Calculated properties

| compound | space group | lab value | functional | result |
|---|---|---|---|---|
| Na2CrMoS4 (sodium chromium molybdenum sulfide) | #166 | - | HSE06 | calculated E_g^dir 1.67 eV |
| LiCdBS3 | #144 | - | r2SCAN | calculated E_g^dir 3.27 eV |
| BaAlBO4 | #173 | - | r2SCAN | calculated E_g^dir 5.29 eV |
| Li2SiF6 (lithium silicofluoride) | #18 | Li2SiF6 (hexagonal, P321): density 2.8 g/cm³ | HSE06 | calculated E_g^dir 10.86 eV; theoretical density 2.90 g/cm³; decomposition energy ΔE_d (compound minus competing phases) -60 meV atom⁻¹ |
| antifluorite dirubidium telluride | - | - | r2SCAN | calculated E_g^dir 2.49 eV |
| Li2CO3 (dilithium carbonate) | #8 | Li2CO3 (C2/c): optical gap 7.5 eV (roughly, between 7.1 and 7.6 eV by the onset's assumed shape, at 295 K, by reflection electron energy loss spectroscopy); Li2CO3 (monoclinic, C2/c): density 2.11 g/cm³ | HSE06 | calculated E_g^dir 7.27 eV; theoretical density 2.17 g/cm³ |
| vacancy-ordered double perovskite caesium zirconium chloride | - | Cs2ZrCl6 (Fm-3m): optical gap 4.77 eV (nanostructure, UV-visible absorption onset) | HSE06 | calculated E_g^dir 4.97 eV |
| PbZrI6 | R3 | - | rev-vdW-DF2 | calculated E_g^dir 1.76 eV |